1. Ti3CAs (Cmcm): a learned potential, at 300 K with vibrations, on a structure that the potential relaxed and DFT didn't finite-temperature volume V at room temperature (MLIP, vibrations included) 13.70 Å³ per atom
2. Cu3Au-type ZrIr3: a learned potential, at 300 K with vibrations, on a structure that the potential relaxed and DFT didn't finite-temperature volume V at room temperature (MLIP, vibrations included) 15.32 Å³ per atom [observed: volume = 15.29 Å³/atom (diffraction)]